DFT results

According to r²SCAN, SrCaCu10 (space group Pmmm) has a L* value of 83, a redness (a*) of 0.00, a CIELAB b* of 6 and a CIELAB chroma of 6.

According to r²SCAN, NaTlP2O7 (space group P-1) has a formation energy relative to the convex hull of 0.0 meV/atom, an E_coh per atom of 4.79 eV per atom, a theoretical density of 4.82 g/cm³ and a formation energy per atom including spin-orbit coupling of -2.067 eV per atom.

According to r2SCAN+rVV10 with HSE06 band edges, a Se-on-Cd antisite (Se_Cd) in Cd2TeSe (space group I-42d) (remark: further charges may be stable) has a (2+/+) double donor level above the valence band of 0.05 eV, a (2+/+) double donor level below the conduction band of 1.42 eV, a (+/0) donor level above the valence band of 0.24 eV, a (+/0) donor level below the conduction band of 1.23 eV, a (0/2-) transition level above the valence band of 1.32 eV and a (0/2-) transition level below the conduction band of 0.14 eV.

At the r²SCAN level, Sr2SnIrO6 (space group P21/c) shows a formation energy relative to the convex hull of 56 meV/atom, an E_coh per atom of 5.21 eV per atom, a theoretical density of 7.54 g/cm³ and a formation energy per atom including spin-orbit coupling of -2.124 eV per atom.

According to r2SCAN+rVV10, AuSn2Te (space group R3m) has a plasma energy ħω_p of 6.07 eV, a r.m.s. Fermi speed of 9.89 ×10⁵ m/s, a ρλ of 13.8 ×10⁻¹⁶ Ω m², a minimum plasma frequency of 5.91 eV, a maximum plasma energy ħω_p of 6.39 eV and an electrical resistivity times electron mean free path (ρ·λ) for transport along the best axis of 12.9 ×10⁻¹⁶ Ω m².

At the r2SCAN with HSE06 band edges level, the PtAl2–AlGaN2(0001) interface (remark: this method failed its lab check) shows a Schottky barrier Φn of 1.55 eV and a Schottky barrier Φp of 2.64 eV.

According to HSE, CaHf2N3 (space group P63/mmc) has a calculated electronic band gap of 0.00 eV.

At the r2SCAN+rVV10 level, C8H10Cd2N4O10S (space group P-1) shows a formation energy relative to the convex hull of 131 meV/atom, an E_coh per atom of 4.71 eV per atom and a theoretical density of 2.62 g/cm³.

At the Boltzmann equation in PET-MAD, on a structure that the potential relaxed and DFT didn't level, CdIn2SnP4 (space group Pmm2) (temperature: 300) shows a MLIP-BTE ratio of four-phonon to total scattering for heat-conducting modes at T = 300 K of 19.0 %, a Λ50 at 300 K (phonon BTE, MLIP) of 290.9 nm, a lattice contribution to the a-axis thermal conductivity at 300 K (MLFF + BTE) of 21.00 W/mK, a κ_lat along the b axis at 300 K from the phonon Boltzmann equation with a machine-learned potential of 17.47 W/mK and a c-axis κ_lat at 300 K from Boltzmann transport with a machine-learned force field of 17.87 W/mK.

According to r2SCAN+rVV10, Hg3NbF6 (space group P-31m) has an Im ε_inter at ħω = 3 eV of 0.32 and an Im ε_inter at ħω = 5 eV of 0.53.

At the HSE level, migration of the Br interstitial in zinc-blende aluminum arsenide (1- charge state) (remark: not checked against measurements) shows a migration energy barrier for 3D percolation of 0.74 eV.

According to r²SCAN, GaBN2 (space group P-4m2) has an atomic volume of 8.4 Å³/atom.

According to r2SCAN+rVV10, KAg3Po2 (space group C2/m) has an average K Bader charge of 0.79 e, an average Ag Bader charge of 0.07 e and an average Po Bader charge of -0.50 e.

At the r²SCAN level, CrRh6Ir (space group P4/mmm) shows an electron occupation of the 3d subshell per chromium atom of 4.9, a centroid of the occupied Cr 3d PDOS (EF = 0) of -2.22 eV, an electron occupation of the 4d subshell per rhodium atom of 8.2, a centroid of the occupied Rh 4d PDOS (EF = 0) of -3.17 eV, an electron occupation of the 5d subshell per iridium atom of 7.8 and a centroid of the occupied Ir 5d PDOS (EF = 0) of -3.64 eV.

According to r2SCAN+rVV10, Sr2Ru3O10(10-1) [C2/m] on top of ZrAl3(001) [I4/mmm] has an interfacial work of separation of 5.36 J/m2, a minimum atom–atom distance between film and substrate of 1.79 Å and a contact potential difference Φ(Sr2Ru3O10) − Φ(ZrAl3) of 0.996 eV.

At the DFT-LDA level, body-centered cubic niobium (biaxial ε∥ = +2%, (001) plane) shows an atomic volume of 17.6 Å³/atom. In experiments on unstrained Nb (Im-3m), the volume is 18.56 Å³/atom (diffraction).